{"formula": "Y₂CoZn", "sg": "No. 123", "xc": "r2SCAN meta-GGA", "absorption of a small sphere in water (400 to 700 nm) [μm²/μm³]": 17, "absorption of a small sphere in water (700 to 1350 nm) [μm²/μm³]": 8.5}
{"formula": "Y₃GaO₆", "sg": "No. 36", "case": "12 GPa", "xc": "HSE06 hybrid DFT", "calculated band gap [eV]": 5.74, "observed": "Y3GaO6 (Cmc21) at ambient pressure: band gap = 5.49 eV (powder, UV-visible absorption)"}
{"formula": "TiWB₃", "sg": "No. 63", "xc": "r2SCAN meta-GGA", "states at the Fermi level per eV per atom of its element (Ti 3d)": 0.55, "states at the Fermi level per eV per atom of its element (W 5d)": 0.49, "states at the Fermi level per eV per atom of its element (B 2p)": 0.064}
{"formula": "BaCa₂H₅F", "sg": "No. 129", "xc": "r2SCAN meta-GGA", "calculated least direct gap [eV]": 1.49}
{"formula": "KGdTe4", "sg": "P4/nbm", "xc": "r²SCAN+rVV10", "vibrational free energy (50 K) [meV/atom]": 17, "vibrational free energy (100 K) [meV/atom]": 9, "vibrational free energy (200 K) [meV/atom]": -22, "vibrational free energy (298 K) [meV/atom]": -64, "vibrational free energy (600 K) [meV/atom]": -238, "vibrational free energy (1000 K) [meV/atom]": -530}
{"formula": "MgInF₅", "sg": "No. 15", "xc": "r2SCAN meta-GGA", "energy above hull [meV/atom]": 21, "cohesive energy [eV/atom]": 4.44, "density [g/cm³]": 4.25}
{"formula": "ordered CdSnAs₁.₅P₀.₅", "sg": "No. 5", "xc": "HSE06 hybrid DFT", "calculated least direct gap [eV]": 0.45, "density [g/cm³]": 5.40, "energy above competing phases [meV/atom]": 2}
{"formula": "Ni₃Ge(100) [Pm3̄m] grown on W₅Si₃(100) [I4/mcm]", "xc": "r²SCAN+rVV10", "work of separation [J/m²]": 5.14, "shortest distance across [Å]": 2.17, "contact potential [eV]": 0.673}
{"formula": "SnF₃", "sg": "No. 225", "xc": "r2SCAN meta-GGA", "formation energy [eV/atom]": -2.57}
{"formula": "AuPt₅", "sg": "No. 12", "case": "16 GPa", "xc": "HSE06 hybrid DFT", "volume [Å³/atom]": 14.7}
{"formula": "PdIrTe₄", "sg": "No. 10", "xc": "r²SCAN+rVV10", "unscreened plasma energy of free electrons [eV]": 4.10, "least unscreened plasma energy over polarisations [eV]": 3.25, "lowest plasmon [eV]": 18.94, "plasmonic quality −ε1/ε2 at 633 nm": 0.11, "sunlight absorbed by an opaque piece [%]": 41, "daylight through a 10 nm film [%]": 22}
{"formula": "Ba₅Nb₃O₃F₂₀", "sg": "No. 176", "xc": "r2SCAN meta-GGA", "electrons per atom (filled shells, Ba 5p)": 6.0, "band centre from the valence band top (filled shells, Ba 5p) [eV]": -8.68, "electrons per atom (filled shells, Nb 4d)": 2.3, "band centre from the valence band top (filled shells, Nb 4d) [eV]": -2.90, "electrons per atom (filled shells, O 2p)": 4.8, "band centre from the valence band top (filled shells, O 2p) [eV]": -0.47}
{"formula": "Ga", "sg": "No. 63", "xc": "r2SCAN meta-GGA", "elastic constant (C44) [GPa]": 32.6, "elastic constant (C55) [GPa]": 4.8, "elastic constant (C66) [GPa]": 42.0}
{"formula": "CsPaB₂O₆", "sg": "No. 31", "xc": "r2SCAN meta-GGA", "electron mass (along b) [m_e]": 13}
{"formula": "Sr₃TeO₄Br₂", "sg": "No. 38", "xc": "HSE06 hybrid DFT", "calculated band gap [eV]": 4.59}
{"formula": "Mn₂O₃", "sg": "No. 15", "xc": "HSE06 hybrid DFT", "sizes of the largest moments within atomic spheres (Mn) [μB]": 3.28, "observed": "Mn2O3 (Pbca): ordered moment = 4.2 μB (for Mn, 2 K, neutron powder diffraction)"}
{"formula": "ScTiAl₄", "sg": "No. 216", "xc": "PBEsol+DMFT", "largest lasting moment of a d shell in the paramagnet [μB]": 0.267, "largest instantaneous moment of a d shell [μB]": 1.678, "mass enhancement of the quasiparticles": 1.173}
{"formula": "Li₃Pa₃USe₈", "sg": "No. 166", "xc": "r2SCAN meta-GGA", "states at the Fermi level [per eV per atom]": 0.37}
{"formula": "RhP", "sg": "No. 194", "xc": "r2SCAN meta-GGA", "volume [Å³/atom]": 14.4}
{"formula": "CrWCl2F4", "sg": "C2/m", "xc": "HSE06 hybrid DFT", "remark": "doubtful", "calculated band gap [eV]": 1.15}
{"formula": "ordered Hg₀.₈Zn₀.₂Se₀.₄Te₀.₆", "sg": "No. 160", "case": "ε_biax = -2% in the (112̄0) plane", "xc": "PET-OMat-S+D3(BJ) (machine-learned potential)", "lowest optical phonon at the zone centre (negative if imaginary) [cm⁻¹]": 11.56}
{"formula": "C₁₀H₁₃NO₅", "sg": "No. 2", "xc": "r²SCAN+rVV10", "distance to the next valence band [eV]": 0.19}
{"formula": "C₁₀H₈F₂O₂", "sg": "No. 2", "xc": "r²SCAN+rVV10", "mean Bader basin volume (C) [Å³]": 8.0, "mean Bader basin volume (H) [Å³]": 5.9, "mean Bader basin volume (O) [Å³]": 15.7, "mean Bader basin volume (F) [Å³]": 15.6}
{"formula": "Cs2CaThTe4", "sg": "P2/m", "xc": "r²SCAN + SOC", "valence spin splitting [meV]": 0.00, "valence spin splitting coefficient α [eV Å]": 0.00, "conduction spin splitting [meV]": 0.00, "conduction spin splitting coefficient α [eV Å]": 0.00}